{"compound": "monoclinic Na4Cd3(CO3)4(OH)2", "space_group": "P21/c", "method": "r2SCAN+rVV10", "energy above the convex hull [meV atom⁻¹]": 0.0, "atomization energy per atom [eV atom⁻¹]": 4.76, "volumetric mass density [g/cm³]": 3.94}
{"compound": "monoclinic CuSbSrTe3", "space_group": "P21/m", "method": "r2SCAN+rVV10", "energy above the convex hull [meV atom⁻¹]": 60, "atomization energy per atom [eV atom⁻¹]": 3.42, "volumetric mass density [g/cm³]": 5.95, "formation energy with SOC [eV atom⁻¹]": -0.679}
{"compound": "monoclinic iridium(III) fluoride", "space_group": "C2/m", "method": "r2SCAN+rVV10", "energy above the convex hull [meV atom⁻¹]": 102, "atomization energy per atom [eV atom⁻¹]": 4.01, "volumetric mass density [g/cm³]": 7.78, "formation energy with SOC [eV atom⁻¹]": -1.472, "experiment": "Ir2F6 (R-3c): formation enthalpy = -1013 kJ/mol (0 K)"}
{"compound": "LaBi3O4Cl4", "space_group": "Amm2", "method": "r2SCAN meta-GGA", "energy above the convex hull [meV atom⁻¹]": 5, "atomization energy per atom [eV atom⁻¹]": 4.22, "volumetric mass density [g/cm³]": 7.00, "formation energy with SOC [eV atom⁻¹]": -1.827}